First-principles data

Ga2AlN3 (space group P-3m1), at 8 gigapascals; DFT (PBEsol) (remark: doubtful); harmonic average of the effective mass of holes over crystal directions: 0.744 m₀
KBa2SbO (space group Cmcm); r2SCAN+rVV10; density: 4.89 g cm⁻³; energy above the convex hull of competing phases: -5 meV/atom; cohesion energy: 3.96 eV atom⁻¹
wurtzite cadmium telluride (space group P63mc); HSE06@PBE; calculated E_gap: 1.50 eV [experiment: CdTe (P63mc): band gap 1.47 eV (film, UV-Vis absorption)]
CsLuSI2 (space group Pnma); DFT (PBE); magnetic moment: 0.00 Bohr magnetons per atom
TaMoSe4 (space group P-6m2), As-on-Se substitution (next to 3 Ta), on 1 of 16 sublattice sites; PBE+D3(BJ); substitution energy E_sub: 1.66 eV
BaFeO2F (space group P4/mmm); DFT (r2SCAN); maximum atomic magnetic moment μ_max: 3.78 Bohr magnetons; magnetic polarization J: 0.00 T; min(E_non-FM) − E_FM: -184 meV per magnetic atom [experiment: BaFeO2F (6H hexagonal perovskite, P63/mmc): ordered moment 3.65 μB (for Fe, 300 K, neutron powder diffraction)]
anatase-type SnO2 (space group I41/amd); DFT (PBEsol); atomic volume: 13.8 Å³ per atom [experiment: SnO2 (P42/mnm): volume 11.91 Å³/atom (diffraction)]
Ga2Al4O9 (space group P-3c1); DFT (r2SCAN); magnetic moment: 0.00 Bohr magnetons per atom
CsClO4 (space group P42/nmc); hybrid DFT (HSE06); calculated lowest direct bandgap: 7.64 eV
LuScRu2 (space group Fm-3m); anisotropic Eliashberg theory in PBEsol; anisotropic Eliashberg T_c: 0.4 K
hcp yttrium; DFT (PBEsol); B_0: 42 GPa [experiment: bulk modulus 41.6 GPa (hexagonal, single crystal, 75 K, Reuss value from single-crystal elastic constants)]
V3S2 (space group R32); DFT (PBEsol); atomic volume: 13.8 Å³ per atom
TlLaCd3Se5 (space group P3m1); r2SCAN+rVV10; density: 5.99 g cm⁻³; energy above the convex hull of competing phases: 35 meV/atom; cohesion energy: 3.47 eV atom⁻¹
ordered GeS0.5Se0.5 (space group Pmc21), two-dimensional (2D) nanosheet, 1 ML; rev-vdW-DF2 (remark: doubtful); energy of cleavage: 0.49 J/m2
rubidium azide (space group P4/mmm), at 4 gigapascals; DFT (r2SCAN); relative change in volume ΔV/V_0: -12.83 %
rhombohedral antimony; DFT (PBE) (remark: doubtful: the k-mesh, or the interpolation on it, may be too coarse); DOS within ~0.2 eV of E_F: 0.069 states/eV per atom